At the DFT-r2SCAN level, a random solid solution of Hf₀.₆₂₅V₀.₃₇₅O₂ (P2₁/c) shows a volume per atom of 10.9 Å³/atom.

At the DFT-r2SCAN level, CsGd(NH₂)₄ (Cc) shows a volume per atom of 12.7 Å³/atom.

At the r2SCAN+rVV10 level, Tl₂PuBr₆ (P3̄1m) shows a volume per atom of 38.3 Å³/atom.

According to DFT-r2SCAN, a random solid solution of Zn₂MoO₄(Se₀.₅Te₀.₅O₃) (P2₁) has a volume per atom of 14.0 Å³/atom.

At the DFT-HSE06 level, BaMnWO6 (P312) (+1% uniaxial strain along [11-20]) shows a volume per atom of 14.4 Å³/atom.

According to r2SCAN+U+rVV10, Tl₂MnI₂Br₄ (C2/m) has a volume per atom of 31.9 Å³/atom.

According to r2SCAN+U, Th2S3-type titanium(III) oxide (Pnma) has a volume per atom of 9.2 Å³/atom. In experiments on Ti2O3 (R-3c), the volume is 10.44 Å³/atom (diffraction).

At the PET-OMat-S (machine-learned potential) level, CaO₂ (calcium peroxide) (Immm) (under biaxial strain of -1.5% in the (100) plane) shows a volume per atom of 12.9 Å³/atom.